DFT results

When Zr3B4 in Immm is calculated with r2SCAN, the bulk modulus is 197 GPa.

When tetragonal TiWC$_{2}$ (titanium tungsten carbide) in I4$_{1}$/amd is calculated with r2SCAN, the bulk modulus is 332 GPa.

In experiments on FeS2 (Pa-3), the bulk modulus is 147 GPa (pyrite, single crystal, 298 K, derived from single-crystal elastic constants). We ran HSE06+D3 on pyrite FeS$_{2}$ in Pa-3 and found that its bulk modulus is 150 GPa.

We ran r2SCAN on tetragonal ScPd$_{5}$Si (scandium palladium silicide) in P4/mmm and found that its bulk modulus is 170 GPa.

When monoclinic CsUVO$_{6}$ (cesium uranium vanadium oxide) in P2$_{1}$/c is calculated with r2SCAN, the bulk modulus is 40 GPa.

When CeS (Fm-3m) is measured, the bulk modulus is 82 GPa. When cubic CeS (cerium sulfide) in Fm-3m is calculated with LDA, the bulk modulus is 105 GPa.

We ran r2SCAN on hexagonal C$_{2}$SeSnV$_{4}$ in P-6m2 and found that its bulk modulus is 154 GPa.

We ran r2SCAN on rhombohedral GeInTe in R-3m and found that its bulk modulus is 21 GPa.